crystal, symmetry, system, method, remark, result, measured
rhombohedral LiScSn₂O₆, R3, -, rigid-ion Morse (force field), -, min. optical phonon freq. at Γ (imag. as negative) 161.9 cm-1, -
rhombohedral K₂CdSnBr₆, R3, -, AM05, -, min. optical phonon freq. at Γ (imag. as negative) 32.50 cm-1, -
Zr2PtS6, P-3m1, +1% uniaxial strain along [1-100], HSE06+D3, -, min. optical phonon freq. at Γ (imag. as negative) 21.24 cm-1, -
cubic diamond (C), -, "+3.38% shear, axes [001] and [110]", DFT (PBEsol), -, min. optical phonon freq. at Γ (imag. as negative) 1262 cm-1; one-third of the trace of the high-frequency dielectric tensor 5.893; mean long-wavelength refractive index 2.428, "unstrained C (Fd-3m): electronic permittivity 5.7; unstrained C (diamond, Fd-3m): refractive index 2.42 (average index)"
orthorhombic FeNi₄, Immm, -, DFT (PBEsol), -, min. optical phonon freq. at Γ (imag. as negative) 122.7 cm-1, -
trigonal ordered Mg₀.₂₅Hg₀.₂₅Zn₀.₅Te, P3m1, -, r2SCAN meta-GGA, -, min. optical phonon freq. at Γ (imag. as negative) 21.40 cm-1, -
rhombohedral Cd₇S₂Se₂Te₃, R3m, -, PET-OMat-S+D3(BJ) (machine-learned potential), -, min. optical phonon freq. at Γ (imag. as negative) 14.47 cm-1, -
rhombohedral BaPdAlGa, R3m, -, HSE06 hybrid DFT, -, min. optical phonon freq. at Γ (imag. as negative) 62.25 cm-1, -
monoclinic CsRb₂InBr₄, P2/m, "ε_[010] = +3.6%, uniaxial", r2SCAN meta-GGA, -, min. optical phonon freq. at Γ (imag. as negative) -26.56 cm-1; one-third of the trace of the high-frequency dielectric tensor 2.890; mean long-wavelength refractive index 1.700, -
monoclinic SbNO, Cc, "(001) biaxial strain, ε = +1%", rev-vdW-DF2, doubtful: it relaxed to a cell whose proportions differ from the given one's by over 8%, min. optical phonon freq. at Γ (imag. as negative) 146.7 cm-1, -
monoclinic HgAsOSe, C2, -, r2SCAN meta-GGA, doubtful: it relaxed to a cell whose proportions differ from the given one's by over 8%, min. optical phonon freq. at Γ (imag. as negative) 17.92 cm-1; one-third of the trace of the high-frequency dielectric tensor 6.973; mean long-wavelength refractive index 2.641, -
rock-salt CaO, -, "uniaxial ε_[110] = +3%, ε_⊥ = 0", r2SCAN meta-GGA, -, min. optical phonon freq. at Γ (imag. as negative) 255.4 cm-1, -